Calculated properties

compound  space group  system  method  remark  result  lab value
HfSiC2  P6_3mc  at 10 GPa  DFT-r2SCAN  -  calculated electronic band gap 1.31 eV  -
PtRh  C2/m  -  DFT-r2SCAN  -  perceptual lightness L* 92; CIELAB red-green coordinate a* 0.00; CIE 1976 b* coordinate 3; colour coordinate C* (CIELAB) 3  -
o-hafnia  Pca2_1  (Al_Hf + Ta_Hf) complex  DFT-r2SCAN  some electrons of Al_Hf–Ta_Hf(-3) may be the host's own; some electrons of Al_Hf–Ta_Hf(-4) may be the host's own; Al_Hf–Ta_Hf(-4) may not be converged  (−3/−4) CTL above the VBM 4.53 eV  -
Cu3Au (111)/SrF2 (111) (fluorite type) interface  -  -  r2SCAN+rVV10  this method failed a lab check: a work of adhesion's change between two substrates  work of interfacial separation per unit area 0.45 J/m2; effective work of adhesion min(W_sep, 2γ_metal) 0.45 J/m2; angle of contact 136 °  -
HfZnTeO6  P-31c  -  DFT-r2SCAN  -  ratio of bulk modulus to shear modulus 2.79; P-wave velocity V_P 5.27 km/s; shear wave velocity 2.59 km/s; average elastic wave velocity v_m 2.91 km/s; Debye temperature (Θ_D) 380 K; minimum lattice thermal conductivity 1.1 W m⁻¹ K⁻¹  -
ReCrRbO6  C2  -  r2SCAN+U  -  energy above the convex hull 180 meV atom⁻¹; density 4.96 g cm⁻³; spin-orbit-corrected formation energy per atom -1.938 eV atom⁻¹  -
Co8CrZr3  R3m  -  DFT-r2SCAN  -  d ln μ/d ln V of the magnetic moment μ 1.29; bulk modulus (K) 162 GPa  -
sodium antimonate (NaSbO3)  Cmcm  -1% uniaxial strain along [010]  DFT-PBEsol  -  harmonic mean of the directional hole effective masses 1.417 m₀; total energy per atom referenced to zero strain 1.096 meV atom⁻¹; axial stress under uniaxial loading (tensile positive) -2.798 GPa  -
IrSr6Sb2  P-62m  -  r2SCAN+rVV10  -  average Bader volume of Sr 23.1 Å^3; average Bader volume of Ir 57.0 Å^3; average Bader volume of Sb 56.1 Å^3  -
W0.25O0.75 glass  -  Ti_W center  DFT-HSE06  this method missed its lab check; a learned potential made the glass; only 2 of 6 sites gave a value  spread (1σ) across sites of the vertical defect level above E_v for charge -2 to -1 0.03 eV  -
AuNiB  Cmcm  -  DFT-r2SCAN  -  volume 11.1 Å³ per atom  -
BeB2H6  Ibam  -  r2SCAN+rVV10  -  effective mass of electrons 0.81 m₀  -
4H-aluminum nitride  -  -  DFT-r2SCAN  without LO-TO splitting  top zone-centre optical mode 853 cm⁻¹  AlN (F-43m): highest zone-centre phonon 646 cm⁻¹ (film, infrared spectroscopic ellipsometry)
Cd2HgMg6  P-62m  -  DFT-r2SCAN  -  N(E_F) with SOC 0.28 per eV per atom  -
LaBaF5  C2/c  -  DFT-r2SCAN  -  mean electronic dielectric constant ε_∞ 2.475; zero-frequency electronic refractive index (directional average) 1.573  -
In2GaAlN4  Imm2  -  DFT-PBEsol  -  volume 13.3 Å³ per atom  -
ZnPt(CN)4  P42/mcm  (102) surface, ending in CN over CN and ZnPt, from the bulk band edges  DFT-r2SCAN  -  valence band maximum below the vacuum level 7.57 eV  -
La4BBrCl4  C2/m  -  r2SCAN+rVV10  -  La 5d contribution to N(E_F) in states per eV per La atom 0.97; La 4f contribution to N(E_F) in states per eV per La atom 0.074; B 2p contribution to N(E_F) in states per eV per B atom 0.098; Br 4p contribution to N(E_F) in states per eV per Br atom 0.071; Cl 3p contribution to N(E_F) in states per eV per Cl atom 0.031  -
Zr2PdCuF11  C2/m  -  DFT-HSE06  -  electronic dielectric constant 4.16; refractive index n 2.04; birefringence δ 1.124; normal-incidence reflectivity from ε_∞ 0.117; α_el 27.0 Å³ per formula unit  -
Zn3HgS2Se2  Pm  -  DFT (LDA)  doubtful: it includes the strain energy of another functional's geometry  formation energy from the elements -0.61 eV atom⁻¹  -
zinc(II) oxide (ZnO)  P6_3mc  hole transport  r2SCAN + SOC  The undoped crystal's own electrons and holes change the coefficient by 10 μV/K or more up to 10¹⁸ per cm³ at 900 K, and the second set's often at heavier doping and lower temperature too. Those values hang on the gap, and on giving electrons and holes the same relaxation time. r2SCAN usually makes a gap too narrow  Seebeck coefficient (1e+18 cm⁻³ doping, 600 K) 743 uV/K; Seebeck coefficient (1e+19 cm⁻³ doping, 600 K) 545 uV/K; Seebeck coefficient (1e+20 cm⁻³ doping, 600 K) 349 uV/K; Seebeck coefficient (1e+21 cm⁻³ doping, 600 K) 170 uV/K  -
Zr2MoPt  P4/mmm  -  DFT-r2SCAN  -  shear modulus of elasticity 51.4 GPa; Young's modulus 140 GPa; ν 0.36; density 10.6 g cm⁻³; bulk modulus (K) 170 GPa; universal anisotropy index A^U 0.57  -
SnSrK2Cl6  R3  -  DFT-PBEsol  -  lattice constant a 7.576 angstrom; unit-cell edge length c 19.09 angstrom  -
Sn2Ba  Fd-3m  -  DFT-r2SCAN  metallic, and in good metals electrons carry most of the heat  ratio of bulk modulus to shear modulus 1.59; P-wave velocity V_P 3.35 km/s; shear wave velocity 1.96 km/s; average elastic wave velocity v_m 2.17 km/s; Debye temperature (Θ_D) 204 K; minimum lattice thermal conductivity 0.40 W m⁻¹ K⁻¹  -